First-principles data

We ran hybrid DFT (HSE06) on C12H30I4N2 [C2/m] (at 1.5 GPa) and found that its calculated smallest direct gap is 2.880 eV.

When AgIrS2 [No. 166] (lattice parameters set to NaIrS2 values) is calculated with vdW-DF3-opt1, the calculated smallest direct gap is 0.305 eV.

When AlVO4 [F-43m] is calculated with DFT-PBEsol, the calculated smallest direct gap is 3.607 eV.

We ran BEEF-vdW on Mg2ZnO3 [C2/m] and found that its calculated smallest direct gap is 3.295 eV.

When SnPtS4 [P-3m1] is calculated with SCAN0, the calculated smallest direct gap is 3.106 eV.

When CsSnP [No. 160] is calculated with hybrid DFT (HSE06), the calculated smallest direct gap is 1.032 eV and the hole mass (harmonic mean over directions) is 0.399 m_e.

When CsZnBiF6 [No. 149] is calculated with GW (G₀W₀@HSE06), the calculated smallest direct gap is 8.177 eV.

We ran hybrid DFT (HSE06) on LiNbO3-type LiTaO3 (uniaxially strained by -3% along [0001]) and found that its calculated smallest direct gap is 4.989 eV. When unstrained LiTaO3 (R3c) is measured, the smallest direct gap is 4.9 eV (298 K).

When MgCdZn4O6 [No. 143] ((0001) in-plane biaxial strain of -1.5%) is calculated with DFT-PBEsol, the calculated smallest direct gap is 0.808 eV.

When NaBaTiBiO6 [No. 216] ((001) in-plane biaxial strain of +0.5%) is calculated with hybrid DFT (HSE06) (remark: doubtful: two programs disagree under PBEsol), the calculated smallest direct gap is 2.294 eV.

When CdSiN2 [I-42d] is calculated with hybrid DFT (HSE06), the calculated smallest direct gap is 3.488 eV.

We ran WC on Tl2SnBr6 [No. 225] and found that its calculated smallest direct gap is 1.057 eV.

We ran hybrid DFT (HSE06) on HfRuTe [No. 216] and found that its calculated smallest direct gap is 0.787 eV.

When C6H16Ga2Cl4N2 [P-1] is calculated with PBEsol+D3, the calculated smallest direct gap is 4.878 eV.

When SnSi7 [No. 121] (P = 4 GPa) is calculated with PBE0, the calculated smallest direct gap is 1.729 eV.

We ran TPSS on MoN2 [P-6m2] (+2.25% biaxial strain in the (0001) plane) and found that its calculated smallest direct gap is 0.875 eV.

When AgZnGaS3 [No. 8] is calculated with mBJ, the calculated smallest direct gap is 1.990 eV.

We ran TASK on C27H22N2O [P-1] (at 3 GPa) and found that its calculated smallest direct gap is 2.292 eV.

We ran DD-r2SCANH on GaAl2N3 [No. 44] (uniaxially strained by -0.75% along [001]) and found that its calculated smallest direct gap is 5.344 eV. When GaAl2N3 (alloy, P63mc) is measured, the band gap is 4.87 eV (film, optical transmittance and reflectance).

We ran hybrid DFT (HSE06) on Na4MgSi2Se6 [No. 5] (uniaxial strain ∥ [100]: -3%, transverse dimensions constant) and found that its calculated smallest direct gap is 3.829 eV, its energy relative to the unstrained cell is 5.210 meV/atom and its uniaxial stress, positive in tension is -2.138 GPa. In experiments on unstrained Na4MgSi2Se6 (C2), the band gap is 2.85 eV (UV-vis-NIR diffuse reflectance).

When SiO2 [P21] (at 16 GPa) is calculated with HISS, the calculated smallest direct gap is 9.165 eV. In experiments on SiO2 (P42/mnm) at ambient pressure, the optical gap is 8.75 eV (single crystal, 290 K, optical absorption threshold).

We ran vdW-DF3-opt2 on Cs4HCl2Br [P2/m] and found that its calculated smallest direct gap is 3.216 eV.

When Sn2Ge2SSe3 [Pm] is calculated with rVV10, the calculated smallest direct gap is 0.887 eV.

We ran HSEsol on Cd2MgZn3O6 [No. 1] and found that its calculated smallest direct gap is 1.954 eV.

We ran hybrid DFT (HSE06) on Mg4ZnSe5 [R-3m] and found that its calculated smallest direct gap is 2.340 eV.

When LaTeBr [No. 129] is calculated with MS1, the calculated smallest direct gap is 0.990 eV.

We ran GLLB-SC on ScGaAl2O6 [P-3m1] (+1.5% uniaxial strain along [0001]) and found that its calculated smallest direct gap is 5.843 eV.

When K2Zn2STeSe [No. 8] (lattice parameters set to K2Cd2STeSe values) is calculated with hybrid DFT (HSE06), the calculated smallest direct gap is 2.399 eV.

We ran DFT (r2SCAN) on Pb4STe3 [No. 160] and found that its calculated smallest direct gap is 0.858 eV.

We ran GLLB-SC on Ba2MgS3 [Immm] and found that its calculated smallest direct gap is 4.383 eV.

We ran hybrid DFT (HSE06) on Lu3CuO6 [No. 2] (uniaxial strain ∥ [100]: +3%, transverse dimensions constant) and found that its calculated smallest direct gap is 2.439 eV, its energy relative to the unstrained cell is 8.389 meV/atom and its uniaxial stress, positive in tension is 7.056 GPa.

When In3ScO6 [No. 148] (lattice parameters set to Y3ScO6 values) is calculated with GW (G₀W₀@HSE06), the calculated smallest direct gap is 3.360 eV.